First-principles data

Calculations on Zn₂Cu₃Sr (#63) with r2SCAN yield an energy above hull of 10 meV/atom, a cohesive energy of 2.89 eV/atom, a states at Fermi level of 0.44 per eV per atom, an unenhanced Sommerfeld coefficient of 6.18 mJ/(mol K²) and a density of 6.52 g/cm³. Calculations on IrPdSrO₆ (#163) with r2SCAN yield a vibrational entropy (50 K) of 16.2 J/(mol K), a vibrational entropy (100 K) of 50.4 J/(mol K), a vibrational entropy (200 K) of 119.7 J/(mol K), a vibrational entropy (298 K) of 180.0 J/(mol K), a vibrational entropy (600 K) of 313.2 J/(mol K) and a vibrational entropy (1000 K) of 422.1 J/(mol K). Calculations on Nb2B3 (Cmcm) with PBEsol+DMFT yield an electronic heat capacity coefficient γ of 3.425 mJ/(mol K²). Calculations on LaCa₃Si₈ (#115) with r2SCAN yield an energy above hull of 10 meV/atom, a cohesive energy of 4.45 eV/atom, a states at Fermi level of 0.27 per eV per atom, an unenhanced Sommerfeld coefficient of 7.8 mJ/(mol K²) and a density of 3.20 g/cm³. Calculations on Rh₃SmC (#221) with r2SCAN yield an energy above hull of 0.0 meV/atom, a states at Fermi level of 0.12 per eV per atom, an unenhanced Sommerfeld coefficient of 1.40 mJ/(mol K²) and a density of 10.71 g/cm³. With r2SCAN, we obtain for Al₃Au₄AgSr₂ (#115) an energy above hull of 45 meV/atom, a cohesive energy of 3.70 eV/atom, a states at Fermi level of 0.42 per eV per atom, an unenhanced Sommerfeld coefficient of 9.9 mJ/(mol K²), a density of 8.78 g/cm³ and a formation energy with spin-orbit coupling of -0.625 eV/atom. With PBEsol+DMFT, we obtain for ordered Ta₀.₅Nb₀.₅Pd₃ (#187) an electronic heat capacity coefficient γ of 4.864 mJ/(mol K²). With PBEsol+DMFT, we obtain for anti-rutile dititanium nitride (Ti2N) an electronic heat capacity coefficient γ of 4.383 mJ/(mol K²). With r²SCAN+rVV10, harmonic, at constant volume, we obtain for half-Heusler ScPtSb (F-43m) a harmonic heat capacity at 298 K by r2SCAN of 70.5 J/(mol K). With r²SCAN+rVV10, we obtain for amorphous Ge₁₇Sb₃₅Se₄₈ (remark: a learned potential made the glass) a vibrational entropy at 300 K of 5.24 k_B per atom and a zero-point energy of 23.3 meV/atom. With r²SCAN+rVV10, we obtain for Sc2S3-type lutetium sesquiselenide (Lu2Se3) an isochoric heat capacity (50 K) of 49.5 J/(mol K), an isochoric heat capacity (100 K) of 92.5 J/(mol K), an isochoric heat capacity (200 K) of 115.0 J/(mol K), an isochoric heat capacity (298 K) of 120.0 J/(mol K), an isochoric heat capacity (600 K) of 123.5 J/(mol K) and an isochoric heat capacity (1000 K) of 124.5 J/(mol K). Calculations on Ga₄ZnRh₃La₂ (#115) with r2SCAN yield an energy above hull of 67 meV/atom, a cohesive energy of 4.46 eV/atom, a states at Fermi level of 0.70 per eV per atom, an unenhanced Sommerfeld coefficient of 16.6 mJ/(mol K²) and a density of 8.12 g/cm³. With r2SCAN, we obtain for Pd8SbAs2 (C2/m) an energy above hull of 11 meV/atom, a cohesive energy of 4.13 eV/atom, a states at Fermi level of 0.33 per eV per atom, an unenhanced Sommerfeld coefficient of 8.6 mJ/(mol K²), a density of 10.68 g/cm³ and a formation energy with spin-orbit coupling of -0.387 eV/atom. Calculations on InNi₅V (#123) with r2SCAN yield an energy above hull of 99 meV/atom, a cohesive energy of 4.43 eV/atom, a states at Fermi level of 0.34 per eV per atom, an unenhanced Sommerfeld coefficient of 5.60 mJ/(mol K²) and a density of 8.42 g/cm³. With PBEsol+DMFT, we obtain for RuO2 (Pa-3) an electronic heat capacity coefficient γ of 9.489 mJ/(mol K²). Experimentally, RuO2 (P42/mnm) has a Sommerfeld coefficient of 5.13 mJ/(mol K²) (from 1.1 to 10 K, from the heat capacity, on a single crystal). With r2SCAN, we obtain for Au₂Ag₃Y₂ (#65) an energy above hull of 83 meV/atom, a cohesive energy of 3.86 eV/atom, a states at Fermi level of 0.41 per eV per atom, an unenhanced Sommerfeld coefficient of 6.72 mJ/(mol K²), a density of 9.94 g/cm³ and a formation energy with spin-orbit coupling of -0.490 eV/atom.